At the r²SCAN+rVV10 level, TlAgSe (Pnma) shows a density ρ of 8.96 g/cm^3, an energy relative to the most stable decomposition products of -16 meV/atom and a cohesive energy per atom of 3.03 eV/atom. Experimentally, TlAgSe (Pnma) has a density of 8.93 g/cm³ (TiNiSi type, X-ray diffraction).

At the DFT-r2SCAN level, CaLa7Sc8O24 (Pm) shows a bulk elastic modulus of 163 GPa.

According to r²SCAN+rVV10 with HSE06 band edges, Se on S's site in Cd3Se2S (Cc) (in the growth that favours it most) has an E_f(q = 0, E_F = E_VBM) of -0.02 eV.

According to PBE0, YTe3 (Cmcm) has a formation energy of -1.05 eV/atom.

At the DFT-r2SCAN level, Hf3Al (P63/mmc) shows an average Bader volume of Hf of 20.1 Å3 and an average Bader volume of Al of 20.7 Å3.

According to r²SCAN+U, CaLaFeO4 (I4mm) has an EFG V_zz (Ca) of -3.72 ×10²¹ V/m², a calcium electric field gradient (EFG) asymmetry parameter of 0.00, an unsigned quadrupole coupling constant (QCC) of Ca of 3.67 MHz, a maximum calcium nuclear quadrupole resonance (NQR) frequency of 0.786 MHz, an EFG V_zz (La) of -14.9 ×10²¹ V/m² and a lanthanum electric field gradient (EFG) asymmetry parameter of 0.00.

According to DD-RSH-CAM, Li on Mg's site in inverse spinel Mg2SnO4 (Imma) (site 4e at 0 0.25 0.64) (remark: further charges may be stable) has a transition level ε(0/−1) measured from the VBM of 2.41 eV and a transition level ε(0/−1) measured down from the CBM of 3.80 eV.

At the r²SCAN+U shifted to the HSE06 gap level, ZnCrAs2O7 (P21/c) shows a n_∞ of 1.83, an electronic contribution to the dielectric constant of 3.36, a refractive index at 589 nm of 1.88, a double refraction at long wavelengths of 0.048, a birefringence at 589 nm of 0.037 and a direct absorption onset at α = 1 μm⁻¹ of 2.94 eV.

According to DFT-HSE06, Zr2TiSe4 (C2/m) has a calculated band gap of 0.00 eV.

According to HISS, the (100) NaMg2AlS4 surface (I-42m) (6.0 Å thick film) has a calculated smallest valence-to-conduction band gap at the same k-point of 3.367 eV.

At the rev-vdW-DF2 level, AgSCO3F3 (R-3) shows a volume of 14.2 Å³/atom. In experiments on AgSCO3F3 (R-3), the volume is 14.78 Å³/atom (100 K, diffraction).

At the r²SCAN+U level, CaLaFeMoO6 (Pc) shows a density of states effective mass for electrons of 2.8 m_e, a CB effective density of states at 300 K of 1.2e+20 cm⁻³, a CB1–CB2 separation within the CBM spin channel of 0.00 eV, an energy offset to the CBM of the other spin channel of 1.27 eV, a m_h* of 3.8 m_e and a hole density-of-states effective mass of 3.9 m_e.

At the DFT-r2SCAN level, Rb2UNpN4 (P2/m) shows a total DOS at the Fermi energy calculated with SOC of 0.30 per eV per atom.

According to DFT-HSE06, Sr2NdOsO6 (C2/m) (remark: 4f levels left out) has a calculated E_g (direct) of 2.42 eV and a calculated band gap with SOC of 2.12 eV.

According to PET-OMat-S (machine-learned potential), Pd2SnSe3 (P-3m1) has a modulus of rigidity (Hill average) of 18.12 GPa, a VRH-averaged elastic modulus E of 48.80 GPa, an elastic constant C11 of 74.99 GPa, an elastic constant C12 of 44.50 GPa, an elastic constant C13 of 44.09 GPa and an elastic constant C33 of 63.83 GPa.

At the r²SCAN+rVV10 level, C40H20F8N4O8 (P-1) shows a closest C–C contact distance of 1.36 angstrom.

At the DFT-r2SCAN level, Yb2ZnS4 (Pnma) shows a shortest Zn–S bond length of 2.27 angstrom and a shortest Yb–S bond length of 2.69 angstrom.

According to DFT-r2SCAN, Tl2BaCeF8 (Pmmm) has a m_h* along b of 2.0 m_e, an effective hole mass parallel to a of 4.3 m_e and a hole effective mass along the c axis of 26 m_e.

At the HSE06 + spin-orbit coupling level, electrons in Be2GeSiP4 (I-4) shows a maximum S²σ/τ at 300 K for abs(S) ≥ 100 μV/K of 2.3 ×10¹⁰ W/(m K² s) and a maximum S²σ/τ at 600 K for abs(S) ≥ 100 μV/K of 24 ×10¹⁰ W/(m K² s).

At the DFT-r2SCAN level, Hf2Pt2CuZn (Ibam) shows a 5d-projected electron count per Hf site in the occupied bands of 3.0, a centroid of the occupied Hf 5d PDOS (E_F = 0) of -3.02 eV, a 5d-projected electron count per Pt site in the occupied bands of 8.9, a centroid of the occupied Pt 5d PDOS (E_F = 0) of -4.29 eV, a 3d-projected electron count per Cu site in the occupied bands of 9.7 and a centroid of the occupied Cu 3d PDOS (E_F = 0) of -2.82 eV.

According to optB86b-vdW, HfTe4 (P21/m) has a density ρ of 7.01 g/cm^3 and an energy relative to the most stable decomposition products of 27 meV/atom.

According to DFT-r2SCAN, Sr2Rh2As2N (C2/m) has a DOS(E_F) of 0.71 per eV per atom.

According to GLLB-SC, Na2InBiI6 (R3) has a calculated band gap of 2.77 eV.

According to r²SCAN + spin-orbit coupling, antifluorite Mg2Sn (Fm-3m) (remark: The undoped crystal's own electrons and holes change the coefficient by 10 μV/K or more up to 10¹⁹ per cm³ at 300 K, up to 10²⁰ at 600 K and up to 10²⁰ at 900 K, and the second set's often at heavier doping and lower temperature too. Those values, of which some even have their sign reversed, hang on the gap, and on giving electrons and holes the same relaxation time. r2SCAN usually makes a gap too narrow. HSE06 gives these bands a gap of 0.03 eV) has a relaxation-time-normalized electrical conductivity of the undoped crystal at 300 K of 0.89 ×10¹⁸ per Ω m s, a relaxation-time-normalized electrical conductivity of the undoped crystal at 600 K of 3.8 ×10¹⁸ per Ω m s and a relaxation-time-normalized electrical conductivity of the undoped crystal at 900 K of 8.7 ×10¹⁸ per Ω m s.